* CsAsO$_3$ (space group Pmmn, orthorhombic): evGW0@r2SCAN calculated VBM–CBM gap 6.20 eV
* Y$_2$CBr$_2$ (space group R-3m, rhombohedral), shear strain of +2.4% between the [11-20] and [0001] directions: DFT (LDA) calculated VBM–CBM gap 0.77 eV
* Zr2I3Cl3 (space group P-62m): hybrid DFT (HSE06) calculated VBM–CBM gap 0.88 eV
* Ti$_{12}$PtIn$_3$ (space group P4/mmm, tetragonal): DFT (r2SCAN) calculated VBM–CBM gap 0.00 eV
* TiVInC (space group P-3m1, trigonal): DFT (r2SCAN) calculated VBM–CBM gap 0.00 eV
* RuNi$_2$Cu(110) slab (space group P4/mmm, tetragonal), 3.6 Å thick film: DFT-PBEsol calculated VBM–CBM gap 0.00 eV
* SrScF5 (space group Immm): hybrid DFT (HSE06) calculated VBM–CBM gap 9.01 eV
* Ra3Mo2O6N2 (space group R-3m): hybrid DFT (HSE06) calculated VBM–CBM gap 4.40 eV
* Sr4Sb2O (space group I4mm): MN12-SX calculated VBM–CBM gap 1.65 eV
* Rb$_3$Sc$_3$PaS$_8$ (space group R-3m, rhombohedral): hybrid DFT (HSE06) calculated VBM–CBM gap 1.43 eV
* CoGaAsO (space group P4/nmm, tetragonal): DFT (r2SCAN) calculated VBM–CBM gap 0.00 eV
* In$_2$VTe$_4$ (space group P-3m1, trigonal): hybrid DFT (HSE06) calculated VBM–CBM gap 1.13 eV
* BaCu$_2$GeS$_4$ (space group P3$_1$21, trigonal), using the r²SCAN-relaxed structure: HSE06 with spin-orbit coupling calculated VBM–CBM gap 2.38 eV; vs experimental value: band gap 2.47 eV (powder)
* Sr$_3$Sc$_2$TeO$_9$ (space group P-3m1, trigonal): GW (G₀W₀@r2SCAN) calculated VBM–CBM gap 5.83 eV
* Sc$_7$HfO$_4$N$_4$ (space group Cmmm, orthorhombic): DFT (r2SCAN) calculated VBM–CBM gap 0.00 eV
* RbPN$_2$ (space group I4/mcm, tetragonal): DFT (LDA) calculated VBM–CBM gap 1.05 eV
* CuBS$_2$ (space group I-42d, tetragonal): an optimally tuned hybrid with spin-orbit coupling calculated VBM–CBM gap 2.94 eV; vs experimental value: band gap 3.61 eV (powder, UV-Vis diffuse reflectance)
* MnSn$_2$F$_6$ (space group P-3m1, trigonal): hybrid DFT (HSE06) calculated VBM–CBM gap 3.83 eV
* YTi0.625V0.375O3 (space group Pnma), random alloy: hybrid DFT (HSE06) calculated VBM–CBM gap 0.95 eV
* AgTeSe (space group I4mm, tetragonal): r2SCAN+rVV10 calculated VBM–CBM gap 0.00 eV
* Ti6ZnAl3 (space group P21/m): DFT (r2SCAN) calculated VBM–CBM gap 0.00 eV
* CsFe(SeO3)(SeO4) (space group R32): hybrid DFT (HSE06) calculated VBM–CBM gap 3.64 eV
* YFe$_2$O$_4$ (space group R-3m, rhombohedral): DFT (r2SCAN) calculated VBM–CBM gap 0.00 eV
* SrCu$_2$Si (space group Cmcm, orthorhombic): DFT (r2SCAN) calculated VBM–CBM gap 0.00 eV
* VNi (space group Pm-3m, cubic): hybrid DFT (HSE06) calculated VBM–CBM gap 0.00 eV
* Rb2RuCl5F (space group I4mm): hybrid DFT (HSE06) calculated VBM–CBM gap 2.05 eV
* Zn2CoO4 (space group P4122): hybrid DFT (HSE06) calculated VBM–CBM gap 2.31 eV
* D019 WIr$_3$ (space group P6$_3$/mmc, hexagonal), shear strain of +6.75% between the [11-20] and [1-100] directions: hybrid DFT (HSE06) calculated VBM–CBM gap 0.00 eV
* Zr$_6$CO$_2$(10-10) slab (space group P-31m, trigonal), 14.6 Å thick film: DFT (LDA) calculated VBM–CBM gap 0.00 eV
* NaBi6O4(AsO4)4 (space group P-1): DFT (r2SCAN) calculated VBM–CBM gap 0.00 eV
* AuCu$_4$In (space group F-43m, cubic): hybrid DFT (HSE06) calculated VBM–CBM gap 0.00 eV
* diniobium carbide (space group P-3m1, trigonal), biaxially strained by +2% in the (11-20) plane: PBEsol+DMFT calculated VBM–CBM gap 0.00 eV; vs experimental value: unstrained NbC0.5 (alloy, orthorhombic): band gap 0 eV (a metal, no gap)